Simulation summary

We ran r2SCAN+U on Ca$_2$CoNpO$_6$ (space group P2$_1$/c, monoclinic) and found that its enthalpy of formation is -2.96 eV/atom. When Co$_3$CrZr$_2$ (space group R$\bar{3}$m, rhombohedral) is calculated with r2SCAN meta-GGA, the enthalpy of formation is -0.12 eV/atom. We ran r2SCAN meta-GGA on MnRh2O4 (space group Fd-3m) and found that its calculated VBM–CBM gap is 1.19 eV. When AgCu$_2$S$_4$Sb (space group I$\bar{4}$2m, tetragonal) is calculated with r2SCANh, the calculated smallest valence-to-conduction band separation at the same k-point is 0.71 eV, the ρ$_{calc}$ is 4.84 g/cm³ and the formation energy with respect to competing phases is 4 meV atom⁻¹. We ran r2SCAN+rVV10 on PuSb$_2$ (space group Cmce, orthorhombic) and found that its mean Bader basin volume V$_{Bader}$ of Pu is 22.5 Å^3 and its mean Bader basin volume V$_{Bader}$ of Sb is 30.4 Å^3. We ran HSE06 hybrid DFT on the B-type AlO$_9$P$_3$(011) surface (space group P2$_1$/c, monoclinic) (outermost layer AlO$_3$, subsurface P, from the bulk band edges) and found that its surface IP is 9.48 eV. We ran HSE06 hybrid DFT on Ba2ZnS3 (space group Pnma) and found that its calculated VBM–CBM gap is 2.91 eV. When it is measured, the band gap is 3.18 eV (powder, optical absorption spectrum). We ran r2SCAN+rVV10 on AgF$_{12}$Sb$_2$ (space group P$\bar{1}$, triclinic) and found that its elastic tensor component C$_{44}$ is 11.3 GPa, its elastic tensor component C$_{55}$ is 17.3 GPa, its elastic tensor component C$_{66}$ is 5.3 GPa, its elastic tensor component C$_{14}$ is -3.2 GPa, its elastic tensor component C$_{15}$ is -1.5 GPa and its elastic tensor component C$_{16}$ is -0.1 GPa.